At the r2SCAN with HSE06 band edges level, Cl on O's site in CaAlSiO4F (C2/c) (site 8f at 0.2 0.43 0.91, in the growth that favours it most) shows a defect formation energy at mid-gap of 2.17 eV. According to r2SCAN, the (0 0 1) orthorhombic dysprosium aluminate surface (top layer 2 O, then O, from the bulk band edges) (remark: 4f levels left out) has a surface electron affinity χ of 0.51 eV. According to r2SCAN, Cs2Ba(O2)2 (#122) has a number of electrons in occupied 5p states per Cs atom of 5.9, a normalized first moment of the occupied Cs 5p projected density of states about the VBM of -8.36 eV, a number of electrons in occupied 5p states per Ba atom of 5.9, a normalized first moment of the occupied Ba 5p projected density of states about the VBM of -11.27 eV, a number of electrons in occupied 2p states per O atom of 4.7 and a normalized first moment of the occupied O 2p projected density of states about the VBM of -2.59 eV. At the an estimate of Ce³⁺'s light (PBEsol ΔSCF and a learned potential's force constants) level, Cs2NaLaH6 (#225) shows an estimated Stokes shift for trivalent cerium of 0.28 eV and an estimated bandwidth of each component of the Ce³⁺ emission doublet at 300 K of 327 meV. According to r2SCAN, La4IrPt2 (#12) has a mean atoms-in-molecules (AIM) basin volume for La of 27.2 Å³, a mean atoms-in-molecules (AIM) basin volume for Ir of 34.0 Å³ and a mean atoms-in-molecules (AIM) basin volume for Pt of 33.4 Å³. At the HSE06 level, Mg on Hf's site in amorphous HfO2 (mean over sites) (remark: this method missed its lab check; a learned potential made the glass; only 2 of 6 sites gave a value) shows an ε_vert(-2→-1) − E_VBM of 0.19 eV and a vertical charge transition level below the CBM, charge -2 to -1 of 5.51 eV. At the r2SCAN level, Mo4Cr2Zn3C3 (C2/c) shows a magnetisation μ_0M of 0.28 T and a spin polarization P at the Fermi energy of -19 %. According to r2SCAN+rVV10, YBi4S7 (Cm) has a formation enthalpy of -0.78 eV atom⁻¹. At the r2SCAN level, SrCaHgGe (#119) shows a max. Γ phonon freq. (computed cell) of 177.3 cm⁻¹ and a ΔH_mix relative to Sr2HgGe (Fm-3m) and Ca2HgGe (Fm-3m) of 12.11 meV per atom. According to r2SCAN+U+rVV10, NaTlFe2Br8 (#12) has an effective hole mass parallel to b of 4.4 m_0, a hole mass 10° off the a-axis of 6.2 m_0 and a hole effective mass at 10° from the c* axis of 20 m_0. At the r2SCAN level, Ca2Pt3AuGe4 (#115) shows a shear modulus of elasticity of 24.7 GPa, a modulus of elasticity of 69.2 GPa, a Poisson coefficient of 0.40, a calculated density of 9.97 g/cc, a bulk modulus B of 112 GPa and an A^U of 1.0. According to r2SCAN shifted to the HSE06 gap, Ba2BiTaO6 (#12) has a static index of refraction (electronic only) of 2.20, an ε_∞ of 4.83, a refractive index at 589 nm of 2.27, a long-wavelength Δn of 0.017, a birefringence Δn at 589 nm of 0.015 and an Abbe number (ν_d) of 21.